Crystal & Space group & System & experiment & Method & Result \\
\hline
Sb3Se4 & R-3m & - & - & r2SCAN+rVV10 & heat of formation -0.2 eV atom⁻¹ \\
Co$_2$P & Fm$\bar{3}$m & - & Co2P (Pnma): volume 10.92 Å³/atom (diffraction) & DFT (r2SCAN) & cell volume per atom 11 Å^3/atom \\
Sr2Rh3Sn & R-3m & - & - & DFT (r2SCAN) & CIELAB lightness L* 81; a* value -1; CIELAB b* 7; CIELAB chroma 7 \\
Sc$_2$AsSb & R$\bar{3}$m & - & - & DFT (r2SCAN) & calculated density 5.186 g/cm^3; average nearest-neighbor distance ⟨d$_{NN}$⟩ 2.804 Å \\
(001)-oriented V$_5$TaC$_4$ surface & C2/m & - & - & DFT (r2SCAN) & work function 3.4 eV \\
NbSrO$_3$ & P4/mbm & - & - & DFT (r2SCAN) & ω$_p$ 4.67 eV; root-mean-square Fermi velocity 6.50 ×10⁵ m/s; ρλ 14.9 ×10⁻¹⁶ Ω m²; minimum unscreened plasma frequency 4.57 eV; maximum plasma energy ħω_p 4.87 eV; ρλ along the most favorable axis 13.9 ×10⁻¹⁶ Ω m² \\
Al$_8$Mo$_2$W & C2/m & - & - & DFT (r2SCAN) & reflectivity at 450 nm 51 %; reflectivity at 550 nm 51 %; reflectivity at 633 nm 49 %; reflectivity at 650 nm 49 % \\
Ni$_2$NbTaSi$_2$ & Pmn2$_1$ & at 4 GPa & - & PET-MAD-S 1.6 (machine-learned potential) & cell volume per atom 13 Å^3/atom \\